First-principles data

crystal  symmetry  case  lab value  method  result
intermetallic V4Mo3Mn2  P-3m1, #164  pressure: 8 GPa  -  r2SCAN meta-GGA  lattice constant a 4.172 Å; c-axis length 7.743 Å; density ρ 8.559 g/cm3; average distance from each atom to its closest neighbor 2.528 Å; average nearest-neighbor distance at the 14-coordinate Mn site 2.728 Å
Ge5Si7C4  Pm  at 15 GPa  -  r2SCAN meta-GGA  lattice constant a 6.898 Å; cell parameter along the b axis 3.361 Å; c-axis length 10.27 Å; density ρ 4.498 g/cm3; average distance from each atom to its closest neighbor 2.013 Å; shortest bond length from Si to its first coordination sphere 1.851 Å
calcium magnesium phosphide CaMg5P4  P-3m1, #164  -  -  r2SCAN meta-GGA  lattice constant a 4.187 Å; c-axis length 13.49 Å; density ρ 2.314 g/cm3; average distance from each atom to its closest neighbor 2.618 Å
AlB2-type UB2  -  -  a = 3.136, c = 3.988 Å (AlB2 type)  vdW-DF3-opt2  lattice constant a 3.072 Å; c-axis length 4.016 Å
CdI2-type ZrSe2  -  -  a = 3.772, c = 6.125 Å (C6)  PBE0  lattice constant a 3.797 Å; c-axis length 6.786 Å
indium gallium selenide InGa3Se4  Imm2, #44  Sb-for-Se substitution (site 3 of 4), substituted fraction x = 1/16  -  r²SCAN+D3(BJ)  lattice constant a 3.860 Å; cell parameter along the b axis 32.17 Å; c-axis length 6.655 Å; doped-site bond distance d_avg, averaged over the 3 nearest neighbours 2.639 Å; ΔV_atom/V_atom 0.578 %
intermetallic RhPb  P6/mmm, #191  -  a = 5.678, c = 4.428 Å (CoSn type, X-ray diffraction)  DFT-LDA  lattice constant a 5.619 Å; c-axis length 4.400 Å
thortveitite-type In2Si2O7  -  -  a = 6.626, b = 8.604, c = 4.707 Å (single crystal, 300 K, single-crystal X-ray diffraction, on the paper's own axes), density = 5112 kg/m³, or 5.112 g/cm³  r2SCAN meta-GGA  lattice constant a 6.650 Å; cell parameter along the b axis 8.634 Å; c-axis length 4.711 Å; density ρ 5.009 g/cm3; average distance from each atom to its closest neighbor 1.715 Å; conventional unit-cell parameter β 102.8 deg